intermetallic TiCo4Ni4 (space group I4/mmm)
functional: PBEsol
volume: 10.7 Å3/atom

GeSi35C36 (space group P3m1)
functional: r2SCAN
volume: 10.4 Å3/atom

Zr3N4 (space group R-3m)
functional: LAK
volume: 12.7 Å3/atom
experiment: Zr3N4 (I-43d): volume 10.94 Å³/atom (diffraction)

Nd16C2O23 (space group P1)
functional: r2SCAN
volume: 17.1 Å3/atom

Al4NP3 (space group Amm2), (001) plane strained biaxially by +0.75%
functional: GFN1-xTB (tight binding)
volume: 19.5 Å3/atom

tantalum molybdenum boride (TaMoB) (space group Cmcm)
functional: SevenNet-0 (machine-learned potential)
volume: 12.9 Å3/atom

delafossite CuAlO2 (space group R-3m), -1% uniaxial strain along [0001]
functional: LDA
volume: 9.6 Å3/atom
experiment: unstrained CuAlO2 (R-3m): volume 10.04 Å³/atom (diffraction)

Zn2GeO4 (space group R-3)
functional: r2SCAN
volume: 13.3 Å3/atom
experiment: volume 13.41 Å³/atom (diffraction)

LiAlSiS4 (space group Pc)
functional: r²SCAN+rVV10
volume: 20.5 Å3/atom

AgCuZnGeTe4 (space group I-4)
functional: r²SCANh
volume: 28.8 Å3/atom

titanium indium carbide (Ti2InC) (space group P63/mmc)
functional: r²SCAN+D3
volume: 14.8 Å3/atom

lead yttrium cadmium oxide (PbY2CdO6) (space group R3)
functional: r2SCAN
volume: 14.4 Å3/atom

indium titanium sulfide (InTi3S6) (space group P-31m)
functional: r2SCAN
volume: 23.3 Å3/atom

Pt3As2Se9 (space group P31m)
functional: r²SCAN+D4
volume: 24.4 Å3/atom

intermetallic Hf2GaBi3 (space group P-4m2)
functional: r2SCAN
volume: 24.1 Å3/atom

K2SnSbH (space group P21/m)
functional: r²SCAN+rVV10
volume: 31.2 Å3/atom

GaIn4As3N2 (space group Imm2)
functional: Hartree-Fock
volume: 21.7 Å3/atom

cadmium gallium bismuth oxide (Cd2GaBiO6) (space group R3)
functional: PBE0+SOC
volume: 12.1 Å3/atom

intermetallic RuCuAl2 (space group Cmme)
functional: r2SCAN
volume: 13.2 Å3/atom

LaMoO4 (space group I41/a)
functional: r²SCAN+U
volume: 14.2 Å3/atom

Zr2TiC3 (space group I4/mmm)
functional: MS0
volume: 12.2 Å3/atom

magnesium selenate (space group I-4)
functional: LDA
volume: 17.6 Å3/atom

Ti3Fe8Al (space group P3m1)
functional: PBEsol
volume: 11.8 Å3/atom

yttrium zirconium nitride (Y2ZrN3) (space group P-3m1)
functional: PBEsol
volume: 13.3 Å3/atom